DFT results

1. Pt₂HfGa (Cmcm, #63): r²SCAN mean atomic volume 16.6 Å3/atom
2. Ti₄CN₃ (Pm3̄m, #221): PET-OMat-S (machine-learned potential) mean atomic volume 9.7 Å3/atom
3. rock-salt CaS (Fm-3m): GGA-PBE mean atomic volume 23.3 Å3/atom [measured: volume 23.03 Å³/atom (diffraction)]
4. lithium hexafluoroarsenate (LiAsF₆) (Fm3̄m, #225): r²SCAN mean atomic volume 13.3 Å3/atom
5. Sr₃CaTe₄ (Pm3̄m, #221): PET-OMAD-S (machine-learned potential) mean atomic volume 34.8 Å3/atom
6. α-diplatinum silicide, at p = 5 GPa: PET-MAD-S 1.6 (machine-learned potential) (remark: doubtful) mean atomic volume 15.1 Å3/atom [measured: Pt2Si (I4/mmm) at ambient pressure: volume 15.49 Å³/atom (diffraction)]
7. potassium trichlorostannate (KSnCl₃) (P2₁2₁2₁, #19): r2SCAN+rVV10 mean atomic volume 28.4 Å3/atom
8. zinc-blende gallium phosphide (F4̄3m, #216): GGA-PBE mean atomic volume 21.2 Å3/atom [measured: volume 20.24 Å³/atom (diffraction)]
9. TiHfCAs (P3m1, #156): revTPSS mean atomic volume 14.5 Å3/atom
10. MgZnO₂ (R3m, #160), ε_[112̄0] = +1.5%, uniaxial: rigid-ion Morse (force field) mean atomic volume 11.9 Å3/atom
11. Co₂AlSi₂ (P3̄m1, #164): r²SCAN mean atomic volume 12.0 Å3/atom
12. SnGeF4 (C2): optB86b-vdW mean atomic volume 16.6 Å3/atom
13. TiMo (Pm3̄m, #221): PET-OMAD-S (machine-learned potential) mean atomic volume 15.3 Å3/atom
14. HfSnSi₂O₈ (P3, #143): SevenNet-0 (machine-learned potential) mean atomic volume 20.3 Å3/atom
15. Pb3SiO8 (Immm): GGA-PBEsol mean atomic volume 12.4 Å3/atom
16. Ca₂La₃Ge₃ (P6₃/mcm, #193): GGA-PBE mean atomic volume 29.5 Å3/atom
17. carbon (C) (R3̄m, #166), (0001) biaxial strain, ε = -3%: LDA mean atomic volume 8.3 Å3/atom [measured: unstrained C (Fd-3m): volume 5.67 Å³/atom (293 K, diffraction)]
18. LuRuGa3 (Pm-3m): r²SCAN mean atomic volume 16.8 Å3/atom
19. SnSi₄ (R3m, #160): GGA-PBE mean atomic volume 23.6 Å3/atom
20. Cs₂NiAs₂ (Pmma, #51): r²SCAN mean atomic volume 35.9 Å3/atom
21. 2H-silicon carbide, (0001) biaxial strain, ε = +1%: SevenNet-l3i5 (machine-learned potential) mean atomic volume 10.7 Å3/atom [measured: unstrained SiC (P63mc): volume 10.34 Å³/atom (diffraction)]
22. Lu3Cu3Ga8 (Immm): r²SCAN mean atomic volume 16.7 Å3/atom
23. WZ aluminum arsenide: GGA-PBE mean atomic volume 23.6 Å3/atom [measured: AlAs (F-43m): volume 22.67 Å³/atom (diffraction)]
24. LaNi2B2C (I4/mmm): GGA-PBEsol mean atomic volume 11.4 Å3/atom
25. cuprite (copper(I) oxide), ε_[001] = +0.5%, uniaxial: rigid-ion Morse (force field) mean atomic volume 13.0 Å3/atom [measured: unstrained Cu2O (Pn-3m): volume 12.96 Å³/atom (diffraction)]
26. KCuTe₂ (P4/mbm, #127): r2SCAN+rVV10 mean atomic volume 30.9 Å3/atom
27. LuAlSe₃ (Pnma, #62): r2SCAN+rVV10 mean atomic volume 27.4 Å3/atom
28. MgAgAs-type LuPtSb: LDA mean atomic volume 21.7 Å3/atom
29. K₂Mg₂Be₃F₁₂ (P2₁3, #198): r²SCAN mean atomic volume 12.6 Å3/atom [measured: volume 12.67 Å³/atom (diffraction)]
30. PZO (PbZrO₃) (P4mm, #99), (001) biaxial strain, ε = +1%: GGA-PBEsol mean atomic volume 14.6 Å3/atom [measured: unstrained PbZrO3 (Pbam): volume 14.27 Å³/atom (100 K, diffraction)]
31. Ni3MnCl8 (R-3m): r2SCAN+U+rVV10 mean atomic volume 20.7 Å3/atom
32. tetragonal silicon disulfide (I4̄2d, #122): PET-OMat-S (machine-learned potential) mean atomic volume 23.3 Å3/atom [measured: volume 21.34 Å³/atom (diffraction)]